DFT results

We ran r2SCAN+rVV10 on BaPd2Bi2 [P4/nmm] and found that its R(450 nm) is 36 %, its R(550 nm) is 34 %, its R(633 nm) is 56 % and its R(650 nm) is 58 %.

When InGa$_{5}$AlP$_{7}$ [R3m] is calculated with TASK, the calculated smallest valence-to-conduction band gap at the same k-point is 2.111 eV.

We ran r2SCAN+rVV10 on Ge$_{2}$SeS [Pmc2$_{1}$] and found that its r2SCAN-BTE κ$_{l}$ ∥ a at 300 K is 9.52 W m⁻¹ K⁻¹, its phonon thermal conductivity along b at 300 K from r²SCAN Boltzmann transport calculations is 3.39 W m⁻¹ K⁻¹, its c-axis κ$_{lat}$ at 300 K from first-principles Boltzmann transport (r²SCAN) is 1.59 W m⁻¹ K⁻¹, its MFP below which phonons contribute 50% of κ$_{lat}$ at 300 K (r²SCAN, BTE) is 28.0 nm, its mean κ$_{lat}$ at 300 K with no phonon–isotope scattering (r2SCAN phonon BTE) is 5.06 W m⁻¹ K⁻¹ and its proportion of heat-carrying phonon scattering due to four-phonon interactions in an r2SCAN BTE calculation at 300 K is 10.0 %.

We ran r2SCAN+rVV10 on anti-La2O3-type Mg$_{3}$Sb$_{2}$ (temperature: 300) and found that its c-axis κ$_{lat}$ at 300 K from first-principles Boltzmann transport (r²SCAN) is 1.60 W m⁻¹ K⁻¹. In the lab, it shows a thermal conductivity of 1.4 W/(m K) (300 K).

We ran DFT (r2SCAN) on GdScO3 [R-3] (at 600 K) and found that its cutoff frequency for 50% of the phonon heat transport is 55 cm^-1 and its cutoff frequency for 90% of the phonon heat transport is 210 cm^-1.

We ran r2SCAN+rVV10 on C$_{22}$H$_{4}$F$_{8}$O$_{2}$ [P$\bar{1}$] and found that its elastic tensor component C$_{44}$ is 8.4 GPa, its elastic tensor component C$_{55}$ is 14.1 GPa, its elastic tensor component C$_{66}$ is 10.7 GPa, its elastic tensor component C$_{14}$ is -1.2 GPa, its elastic tensor component C$_{15}$ is 2.8 GPa and its elastic tensor component C$_{16}$ is -5.7 GPa.

We ran DFT (r2SCAN) on GdFeO3 [Pnma, #62] and found that its E$_{f}$ is -2.76 eV/atom. When it is measured, the formation enthalpy is -1360 kJ/mol (298.15 K, solid-state electrochemical cells and DSC).

When IrGa$_{2}$ [Pnma] is calculated with DFT (r2SCAN), the interband ε$_{2}$ averaged over 800–2500 nm is 7.8.

We ran r2SCAN+rVV10 on the (11$\bar{1}$) surface of Cu$_{2}$CdGeTe$_{2}$Se$_{2}$ [C2] (CuTe termination above CuSe, from the bulk band edges) and found that its surface ionisation energy is 5.28 eV.

When K$_{3}$AcU$_{2}$Te$_{6}$ [C2/m] is calculated with r2SCAN+rVV10, the electron band mass is 0.44 m_e.

We ran r2SCAN+DMFT at 600 K with a fixed double counting on VPd$_{6}$Sb [Fm$\bar{3}$m] (double counting: fixed, bands: r2scan, kelvin: 600) and found that its magnetic-ion contribution to the states at the poorer edge of the DMFT gap (0 if there is no gap or a wide band sets it) is 0.00 %.

We ran r2SCAN+rVV10 on CaGeCl$_{4}$ [C2] and found that its E_above_hull is 52 meV per atom, its cohesion energy is 3.75 eV/atom and its volumetric mass density is 2.61 g cm⁻³.